First-principles data

| formula | space group | case | theory | electronic specific heat coefficient [mJ/(mol K²)] | experiment |
|---|---|---|---|---|---|
| Mn3Si2V3 | Pn-3m | - | PBEsol+DMFT | 67.848 | - |
| Ni7V | I4/mmm | - | PBEsol+DMFT | 27.776 | - |
| Ni5Si | Cmmm | - | PBEsol+DMFT | 26.550 | - |
| NbPt | Pmma | +5.4% shear strain between [010] and [001] | PBEsol+DMFT | 4.272 | - |
| β-cobalt (Co) | - | - | PBEsol+DMFT | 11.11 | Co (hex, P63/mmc): Sommerfeld coefficient = 4.7 mJ/(mol K²) |
| manganese disulfide (MnS2) | P63/mmc | - | PBEsol+DMFT | 21.390 | - |
| PdPtSb2 | P-3m1 | - | PBEsol+DMFT | 4.344 | - |
| AlAuHfNi | P-3m1 | - | PBEsol+DMFT | 5.172 | - |
| Ti2W7 | P-3m1 | - | PBEsol+DMFT | 17.775 | - |
| Al5Ni2Zr | I4/mmm | - | PBEsol+DMFT | 5.992 | - |
| Mo2NbO6 | P42/mnm | - | PBEsol+DMFT | 11.259 | - |
| Au4NbZn3 | P4/mmm | - | PBEsol+DMFT | 8.032 | - |
| Nb3MoNi2Cu2 | P4mm | - | PBEsol+DMFT | 23.416 | - |
| STeTi | P2/m | - | PBEsol+DMFT | 2.691 | - |
| Fe4HfZr | P-3m1 | - | PBEsol+DMFT | 70.38 | - |
| CoMo | Pm-3m | lattice fixed to that of TiCo | PBEsol+DMFT | 25.56 | - |
| NbSi2Ta5 | P-4m2 | - | PBEsol+DMFT | 23.744 | - |
| rocksalt titanium carbide (TiC) | - | under uniaxial strain of +0.75% in the [001] direction | PBEsol+DMFT | 0.672 | unstrained TiC (B1 (NaCl type), Fm-3m): Sommerfeld coefficient = 0.51 mJ/(mol K²) |
| CrMoN | P4/nmm | - | PBEsol+DMFT | 4.977 | - |
| Co6IrPtSi4 | Pm | (001)-plane biaxial strain: +0.5% | PBEsol+DMFT | 51.68 | - |
| RuAl | Pmmn | - | PBEsol+DMFT | 6.684 | - |
| CN4Ti2V3 | P-6m2 | - | PBEsol+DMFT | 20.02 | - |
| InNTi3 | Pm-3m | (111)-plane biaxial strain: -2.4% | PBEsol+DMFT | 12.505 | - |
| Al3Ti4 | P6/mmm | under +1.5% shear between [1-100] and [0001] | PBEsol+DMFT | 10.962 | - |
| NbMoW2Ru4Co8 | I4mm | - | PBEsol+DMFT | 37.02 | - |
| AlCNNb | C2/m | - | PBEsol+DMFT | 2.748 | - |
| Cu3Ni4 | I4/mmm | (001)-plane biaxial strain: +0.75% | PBEsol+DMFT | 64.834 | - |
| Al3Co4Ta | P4/mmm | - | PBEsol+DMFT | 8.968 | - |
| corundum-type V2O3 | R-3c | - | PBEsol+DMFT | 80.00 | - |
| HfMoSe8Sn2 | C2/m | (010)-plane biaxial strain: -1.5% | PBEsol+DMFT | 37.21 | - |
| Bi2CoY6 | P-62m | - | PBEsol+DMFT | 35.523 | - |
| WC-type molybdenum phosphide (MoP) | - | under +3.6% shear between [11-20] and [0001] | PBEsol+DMFT | 2.000 | MoP (P-6m2): Sommerfeld coefficient = 2.38 mJ/(mol K²) (from the heat capacity, on a single crystal) |